{"formula": "SnAuPd2", "sg": "Fm-3m, No. 225", "xc": "DFT-LDA", "formation energy from the elements [eV per atom]": -0.39}
{"formula": "Sn2AgNi", "sg": "P-3m1, No. 164", "xc": "r²SCAN", "formation energy from the elements [eV per atom]": -0.06}
{"formula": "Ti4GeSi7", "sg": "I2_12_12_1, No. 24", "xc": "r²SCAN", "formation energy from the elements [eV per atom]": -0.50}
{"formula": "K2Fr2Br3Cl", "sg": "Pm, No. 6", "xc": "r²SCAN", "formation energy from the elements [eV per atom]": -2.08}
{"formula": "Ti5Cs2O11", "sg": "C2/m, No. 12", "xc": "r²SCAN", "formation energy from the elements [eV per atom]": -3.13}
{"formula": "LaCaAsTe", "sg": "R3m, No. 160", "xc": "LAK", "remark": "doubtful: it includes the strain energy of another functional's geometry", "formation energy from the elements [eV per atom]": -1.70}
{"formula": "Mo2Ru3", "sg": "P3m1", "xc": "r²SCAN", "formation energy from the elements [eV per atom]": 0.10}
{"formula": "CaPt2Al", "sg": "P63/mmc", "xc": "GGA-PBEsol", "formation energy from the elements [eV per atom]": -0.90}
{"formula": "Au5Cd4", "sg": "I4/mmm", "xc": "r²SCAN+rVV10", "remark": "doubtful: it includes the strain energy of another functional's geometry", "formation energy from the elements [eV per atom]": -0.14}
{"formula": "Cs2CuNi3F12", "sg": "R-3m", "xc": "r²SCAN+U", "formation energy from the elements [eV per atom]": -2.32}
{"formula": "Sn2Sr3Ra", "sg": "Pmc2_1, No. 26", "xc": "r²SCAN", "formation energy from the elements [eV per atom]": -0.73}
{"formula": "TaS2", "sg": "P4_2/mnm, No. 136", "xc": "RPA@r²SCAN", "formation energy from the elements [eV per atom]": -1.07, "measured": "TaS2 (P63/mmc): formation enthalpy -354 kJ/mol (powder, Kubaschewski's thermochemical tables)"}